Computed values

crystal, symmetry, functional, remark, net spin moment [Bohr magnetons per atom], expt.
L10 FePt, P4/mmm, optB86b-vdW, in its own antiferromagnetic order, 0.00, net moment = 1.7 μB/atom
Mo2Ga2C, P63/mmc, r2SCAN, -, 0.00, -